Simulation summary

compound & symmetry & case & method & result & expt. \\
\hline
BiCsNaRb & P$\bar{3}$m1 & - & r2SCAN+rVV10 & conduction-band effective mass 0.14 mₑ & - \\
FeGa2Al6 & P-62m & - & r2SCAN meta-GGA & average volume per atom 15.4 Å³ per atom & - \\
La$_{2}$Si$_{4}$Zr$_{3}$ & P2$_{1}$/c & - & r2SCAN meta-GGA & shear modulus G 63.5 GPa; modulus of elasticity in tension 158 GPa; lateral contraction ratio ν 0.24; theoretical density 5.63 g/cm³; B 102 GPa; A^U 0.08 & - \\
CsPtRbTe$_{2}$ & Imm2 & - & r2SCAN+rVV10 & splitting of the top two valence bands 0.32 eV & - \\
S$_{2}$Sb$_{2}$Se & Immm & - & PBEsol+D3(BJ) & average volume per atom 24.8 Å³ per atom & - \\
rock salt NU & - & - & r2SCAN+D4 & average volume per atom 14.7 Å³ per atom & volume 14.62 Å³/atom (diffraction) \\
CoHO$_{2}$ & Pmn2$_{1}$ & - & r2SCAN+rVV10 & net magnetic moment μ 0.00 μB per atom & - \\
AgLa$_{2}$Si & P2$_{1}$/m & - & r2SCAN meta-GGA & average La Bader charge 1.31 e; average Ag Bader charge -1.06 e; average Si Bader charge -1.55 e & - \\
Rh$_{6}$Ti$_{5}$V & Immm & - & r2SCAN meta-GGA & shear modulus G 78.9 GPa; modulus of elasticity in tension 210 GPa; lateral contraction ratio ν 0.33; theoretical density 8.61 g/cm³; B 204 GPa; A^U 0.42 & - \\
AuGa$_{5}$Sc$_{6}$ & Cmmm & - & r2SCAN meta-GGA & real permittivity ε′ at 633 nm 0.78; ε$_{2}$ at 633 nm 23 & - \\
Mg3NiO4 & Pm-3m & O 1s core level, reference: IrO2, in space group 136 & r2SCAN meta-GGA & E$_{B}$ referred to the valence-band maximum (VBM) 528.96 eV; XPS chemical shift -1.04 eV; initial-state contribution to the core-level shift -3.07 eV; final-state relaxation component of ΔBE 2.03 eV & - \\
BCuHg$_{2}$S$_{4}$ & I$\bar{4}$ & Li-for-Hg substitution, Wyckoff position 2c at (0, 0.5, 0.25), growth conditions giving the defect its lowest formation energy & r2SCAN with HSE06 band edges & formation energy with the Fermi level at midgap 0.03 eV & - \\